Al2Ga4As3Sb3 (P3m1) | HSE06 | theoretical lowest direct band-gap energy E_dir 0.537 eV
SnRb2H5F (No. 107) | SCAN | theoretical lowest direct band-gap energy E_dir 2.517 eV
SrPbH2O2ClBr (P3m1), +0.8% uniaxial strain along [11-20] | B1WC | theoretical lowest direct band-gap energy E_dir 4.747 eV
AlScCu2Se4 (No. 121), +0.5% biaxial strain in the (001) plane | r2SCAN+D3(BJ)+SOC | theoretical lowest direct band-gap energy E_dir 1.488 eV
Y3Ga2Al2N7 (R3m) | HSE06 | theoretical lowest direct band-gap energy E_dir 1.949 eV | directionally averaged hole effective mass (harmonic mean) 0.497 mₑ
C14H8S6 (P21/c) | rVV10 (remark: doubtful: the cell isn't fully relaxed) | theoretical lowest direct band-gap energy E_dir 1.220 eV
Zn3MgSe3Te (No. 38) | HSE06 | theoretical lowest direct band-gap energy E_dir 2.164 eV
SnAg2Te3 (No. 36) | HSE06 | theoretical lowest direct band-gap energy E_dir 0.666 eV
SnCd2Br6 (No. 12) | HISS+SOC | theoretical lowest direct band-gap energy E_dir 3.793 eV
wurtzite GaP (No. 186), +1.6% uniaxial strain along [11-20], other dimensions held | GLLB-SC | theoretical lowest direct band-gap energy E_dir 2.033 eV [measured: GaP (wurtzite, P63mc): band gap 2.13 eV (nanostructure, 4 K)]
Zn6S3Se2Te (R3m) | HSE06 | theoretical lowest direct band-gap energy E_dir 1.270 eV
MoBaO4 (No. 88), at 16 GPa | r2SCAN | theoretical lowest direct band-gap energy E_dir 4.384 eV [measured: MoBaO4 (scheelite, I41/a) at ambient pressure: optical gap 4.47 eV (powder, ball-milled 30 min at 850 rpm, crystallite size 27 nm, UV-Vis absorption)]
B8P6SbAs (Amm2) | HSE06 | theoretical lowest direct band-gap energy E_dir 1.839 eV | directionally averaged hole effective mass (harmonic mean) 0.276 mₑ
TiSi3O8 (P2/m), +1.5% biaxial strain in the (001) plane, other dimensions held | PBE0 | theoretical lowest direct band-gap energy E_dir 3.576 eV
C4Cl3CoO4Ge (No. 146), at 2 GPa | r2SCAN+rVV10 | theoretical lowest direct band-gap energy E_dir 3.337 eV
half-Heusler IrTiAs, +0.5% biaxial strain in the (001) plane | HSE06 | theoretical lowest direct band-gap energy E_dir 1.501 eV
SrAu2SnSe4 (I222), at 8 GPa | HLE17 | theoretical lowest direct band-gap energy E_dir 0.291 eV
BiSb3S4Te2 (No. 8), +2% uniaxial strain along [010], other dimensions held | PBEsol+D3(BJ) | theoretical lowest direct band-gap energy E_dir 0.638 eV
GaLiRb2F6 (No. 225), on the lattice of K2LiGaF6 | HSE06 | theoretical lowest direct band-gap energy E_dir 9.115 eV
GeSiC2 (P-6m2), +1% uniaxial strain along [1-100] | rev-vdW-DF2 | theoretical lowest direct band-gap energy E_dir 1.552 eV
stannite-type CdCu2SiTe4, +1.5% biaxial strain in the (001) plane | r2SCAN | theoretical lowest direct band-gap energy E_dir 0.602 eV
CuCs5O2Te (No. 123) | DD-r2SCANH | theoretical lowest direct band-gap energy E_dir 2.886 eV
Na6OTe2 (Fm-3m) | DD-r2SCANH | theoretical lowest direct band-gap energy E_dir 2.413 eV
B2NP (No. 31) | B1WC | theoretical lowest direct band-gap energy E_dir 1.661 eV